Simulation summary

crystal, symmetry, case, theory, volume [Å³/atom], observed
Janus SnSSe, -, +3% biaxial strain in the (0001) plane, PBE+D3(BJ), 24.5, -
Sr2TaMoO6, I4/m, -, DFT-r2SCAN, 13.0, -
Na3VCl6, P63/mcm, -, r2SCAN+rVV10, 26.2, -
LiMnCrF6, P42nm, -, r2SCAN+U, 11.5, -
delafossite copper gallium oxide, R-3m, -, MACE-MPA-0 (machine-learned potential), 11.5, volume = 11.32 Å³/atom (diffraction)
Ca2PI, R-3m, -0.8% biaxial strain in the (11-20) plane, PET-OMat-S+D3(BJ) (machine-learned potential), 28.1, unstrained Ca2PI (R-3m): volume = 29.75 Å³/atom (diffraction)
K2NiCl6, P4/mmm, -, r2SCAN+rVV10, 31.2, -
zinc-blende gallium antimonide, F-43m, +0.75% uniaxial strain along [111], DFT-r2SCAN, 29.0, -
Ni2Fe3F10, C2/m, -, r2SCAN+U, 12.1, -
Li2VTe2O9, P-1, -, r2SCAN+U, 11.7, -
sodium hexafluoroferrate, Fm-3m, -, r2SCAN+U, 13.4, Na3FeF6 (P21): volume = 12.60 Å³/atom (diffraction)
K2SeO3, P-3, -, DFT-HSE06, 19.4, -
SiHI, P21/m, -, r2SCAN+D4, 27.3, -
B1 cadmium oxide, -, at 8 GPa, SCAN, 12.4, CdO (Fm-3m) at ambient pressure: volume = 12.95 Å³/atom (diffraction)
monoclinic Sr2CdWO6, -, -, DFT-r2SCAN, 13.7, -
LaHfTa5Mo3, P4/nmm, -, DFT-r2SCAN, 19.3, -
AlB2-type scandium diboride, -, at 6 GPa, DFT-r2SCAN, 9.8, ScB2 (P6/mmm) at ambient pressure: volume = 10.08 Å³/atom (diffraction)
chromium sulfide bromide, Pmmn, -, DFT-r2SCAN, 23.5, -
LiICl6, R-3, -, DFT-r2SCAN, 25.4, -
Ba7Sb2, P4/mmm, no spin, DFT-r2SCAN, 51.7, -
potassium tetrafluorocuprate(II), Cmce, -, DFT-r2SCAN, 15.4, volume = 15.85 Å³/atom (diffraction)
Cd5S3SeTe, Imm2, -, DFT-r2SCAN, 27.9, -
ZrCuAl2, Cmcm, -, DFT-r2SCAN, 16.2, -
barium monogermanide, Cmcm, -, DFT-PBEsol, 31.6, volume = 32.45 Å³/atom (diffraction)
calcium diazenide, I4/mmm, -, DFT-r2SCAN, 12.9, -
Mn2RuP2, P42/nmc, -, DFT-PBE, 13.1, -
potassium hexafluorostannate, C2/m, no spin, r2SCAN+U, 19.4, -
sulvanite-type copper tantalum telluride, -, -, PET-OMAD-S (machine-learned potential), 25.2, -
Y4MgCo6Ge6, Im-3m, -, DFT-r2SCAN, 16.6, -
zinc-blende cadmium telluride, -, -, Stillinger-Weber (force field), 34.4, volume = 34.01 Å³/atom (diffraction)
Ge3Sn, P-4m2, -, GFN1-xTB (tight binding), 26.1, -
Fe2BeSi, P4/mmm, -, DFT-r2SCAN, 9.9, -